Within a Pourbaix diagram (r2SCAN, with tabulated energies of ions and oxides), LiNiAl2 (space group Fm-3m, No. 225) (pH: 7) is found to have a thermodynamic driving force for aqueous decomposition at pH 7 and a potential of 1.23 V of 5.31 eV per atom and an atomic fraction lost to dissolution or gas evolution at pH 7 and 1.23 V (excluding O and H) of 50 %.
Within r2SCAN, YMg2Au4Al (space group R-3m, No. 166) is found to have an average net Bader charge per Y atom of 1.82 e, an average net Bader charge per Mg atom of 1.60 e, an average net Bader charge per Au atom of -1.67 e and an average net Bader charge per Al atom of 1.69 e.
Within LDA, a neutral Ti vacancy (8-fold site) in Ti5Rh3 (space group P63/mcm) (32-atom cell, Ti-rich) (remark: doubtful: it includes the strain energy of another functional's geometry) is found to have a ΔEf of 1.86 eV.
Within r2SCAN, zinc blende AlN is found to have a highest polar LO phonon frequency of 911 cm⁻¹. In experiments on it, the zone-centre LO phonon is 897 cm⁻¹ (zincblende).
Within r2SCAN, Ti3Nb2B6 (space group Cmmm) is found to have a ⟨ε2^inter⟩ (800–2500 nm) of 24.
Within HSE06+D3, a two-dimensional structure of Sn3S4Se2 (space group R3, No. 146) (2-layer-thick film) is found to have an energy of cleavage of 0.22 J/m^2.
Within r2SCAN+rVV10, RbCuCl3 (space group C2/c, No. 15) (calculated at 300 K) is found to have a phonon frequency below which 50% of the heat is carried for a grain size of 100 nm of 30 cm⁻¹ and a phonon frequency below which 90% of the heat is carried for a grain size of 100 nm of 71 cm⁻¹.
MoPd3Se8 (space group R-3, No. 148) was studied in SevenNet-l3i5 (machine-learned potential), where its compression modulus equals 87 GPa.
Within r2SCAN, Sc2Si4O11 (space group P-1) is found to have a ΔHf of -3.26 eV per atom.
La2Zn2O5 (100) (space group Pnma, No. 62) (terminated by 2 O, with O beneath, from the bulk band edges) was studied in HSE06, where its surface ionization potential equals 5.19 eV.
MnFeF5 (space group Cmme) was studied in r2SCAN+U, where its volume equals 13.5 A^3/atom.
Within r2SCAN, V6WAl2 (space group P-31m, No. 162) is found to have a minimum Al–Al interatomic distance of 2.60 Å, a minimum V–V interatomic distance of 2.60 Å and a minimum W–W interatomic distance of 2.60 Å.
SrGeSe2 (space group C2/c, No. 15) was studied in r2SCAN+rVV10, where its vibrational Helmholtz free energy at 50 K equals 21 meV per atom, its vibrational Helmholtz free energy at 100 K equals 14 meV per atom, its vibrational Helmholtz free energy at 200 K equals -13 meV per atom, its vibrational Helmholtz free energy at 298 K equals -52 meV per atom, its vibrational Helmholtz free energy at 600 K equals -215 meV per atom and its vibrational Helmholtz free energy at 1000 K equals -491 meV per atom.
Within r2SCAN, MgLaAgIn (space group F-43m) is found to have a compression modulus of 57 GPa.
Cd3SnSeTe3 (space group R3m, No. 160) was studied in r2SCAN, where its volume equals 27.7 A^3/atom.
Zr3PdPtAuZn3 (space group P-6, No. 174) was studied in r2SCAN, where its volume equals 17.6 A^3/atom.
Within DD-r2SCANH with spin-orbit coupling, AgBe6Au11O24 (space group C2/m, No. 12) is found to have a calculated band gap of 2.42 eV.
Within r2SCAN shifted to the HSE06 gap + spin-orbit coupling, Ag3Bi3TiSe8 (space group R-3m, No. 166) is found to have a refractive index for 589 nm light polarised normal to the c axis of 4.90 and a n (E ∥ c, λ = 589 nm) of 5.12.
Within optB86b-vdW, Li3AgCl4 (space group R3m, No. 160) ((0001) in-plane biaxial strain of +2%) is found to have a calculated Eg^dir of 2.667 eV.
ZrRu6P4 (space group P-6m2, No. 187) was studied in r2SCAN, where its abs. cross section per particle volume (small sphere in water, 400–700 nm) equals 9.7 μm²/μm³ and its abs. cross section per particle volume (small sphere in water, 700–1350 nm) equals 3.5 μm²/μm³.
Within r2SCAN, Ti3NSe (space group Cmcm, No. 63) is found to have an ε′(633 nm) of -2.3 and an ε″(633 nm) of 22.
LaRu2Si2N (space group I4/mmm, No. 139) was studied in r2SCAN, where its G-modulus equals 68.3 GPa, its modulus of elasticity in tension equals 182 GPa, its Poisson coefficient equals 0.33, its density equals 7.10 g/cm³, its K equals 182 GPa and its universal anisotropy index (5G_V/GR + KV/KR − 6) equals 0.15.
NiIr (space group P4/nmm, No. 129) was studied in r2SCAN, where its abs(m_spin) on Ni (SOC) equals 0.76 μ_B and its abs(m_spin) on Ir (SOC) equals 0.24 μ_B.
Cs2LiLaF6 (space group Fm-3m) was studied in r2SCAN, where its energy above hull (E_hull) equals 66 meV per atom, its crystal binding energy relative to isolated atoms equals 4.75 eV per atom and its density equals 4.83 g/cm³.
Within r2SCAN, ordered CaMg0.5Zn0.5 (space group P4/mmm, No. 123) is found to have a minimum calcium–magnesium bond distance d_min of 3.30 Å and a minimum calcium–zinc bond distance d_min of 3.30 Å.
Within PBEsol, Lu6Se5 (space group C2/m, No. 12) ((001) in-plane biaxial strain of -1.6%) is found to have a density of electronic states g(E) within roughly 0.4 eV on either side of the Fermi level of 0.506 states/eV per atom, an energy relative to the unstrained structure of 3.765 meV per atom and an average in-plane normal stress (+ tensile, − compressive) of -1.496 GPa.
InGaAlP3 (space group Imm2, No. 44) was studied in GFN1-xTB (tight binding), where its softest optical mode frequency at q = 0 (negative if unstable) equals 66.52 cm⁻¹.
The point defect V(O) in Sr3WO6 (space group R-3, No. 148) (crystallographic site 18f, atomic coordinates (0.03, 0.18, 0.41)) was studied in r2SCAN with HSE06 band edges (remark: further charges may be stable), where its emission linewidth at 300 K for hole capture by the +1 charge state equals 0.66 eV.
Within r2SCAN+rVV10, YCu5(10-10) (P6/mmm) on CaIn2P2(0001) (P63/mmc) (remark: this method failed a lab check: work of separation) is found to have a work of separation of 2.22 J/m^2.
Ca4CuZn (space group P4/mmm, No. 123) was studied in r2SCAN, where its PDOS(EF) of calcium 3d orbitals per eV per atom of Ca equals 0.68, its PDOS(EF) of copper 3d orbitals per eV per atom of Cu equals 0.058 and its PDOS(EF) of zinc 3d orbitals per eV per atom of Zn equals 0.007.
Sb2Te5 (space group Fdd2, No. 43) was studied in r2SCAN, where its ΔHf equals 0.01 eV per atom.
The point defect V(P) in CdSbP (space group C2, No. 5) was studied in r2SCAN+rVV10 with HSE06 band edges, where its E(+/0) - E_VBM equals 0.70 eV and its E_CBM - E(+/0) equals 0.01 eV.